{"formula": "Ru₂Co", "sg": "P6₃/mmc, #194", "case": "on the lattice of Fe2Co", "xc": "r2SCAN", "remark": "doubtful; without LO-TO splitting", "ω_max(Γ) [cm-1]": 350}
{"formula": "Y₂Co₃Al₉", "sg": "Cmcm, #63", "xc": "r2SCAN", "remark": "without LO-TO splitting", "ω_max(Γ) [cm-1]": 403}
{"formula": "MoSbF₆", "sg": "R3̄, #148", "xc": "HSE06", "remark": "doubtful: it relaxed to a cell whose proportions differ from the given one's by over 8%; without LO-TO splitting", "ω_max(Γ) [cm-1]": 588}
{"formula": "ordered In₀.₅Ga₀.₅Sb₀.₅As₀.₅", "sg": "P4/nmm, #129", "xc": "PBEsol", "remark": "without LO-TO splitting", "ω_max(Γ) [cm-1]": 167}
{"formula": "BiInO3", "sg": "Pna21", "case": "+0.5% biaxial strain in the (010) plane", "xc": "r2SCAN", "remark": "without LO-TO splitting", "ω_max(Γ) [cm-1]": 592}
{"formula": "Ta₂Nb₅Co₆", "sg": "R3̄m, #166", "xc": "PBEsol", "remark": "without LO-TO splitting", "ω_max(Γ) [cm-1]": 316}
{"formula": "Zr₂AgAl", "sg": "P4/mmm, #123", "case": "+0.5% uniaxial strain along [110]", "xc": "r2SCAN", "remark": "without LO-TO splitting", "ω_max(Γ) [cm-1]": 301}
{"formula": "cubic PbF₂", "xc": "r2SCAN", "remark": "without LO-TO splitting", "ω_max(Γ) [cm-1]": 254, "lab value": "highest zone-centre phonon 257 cm⁻¹ (300 K, Raman scattering)"}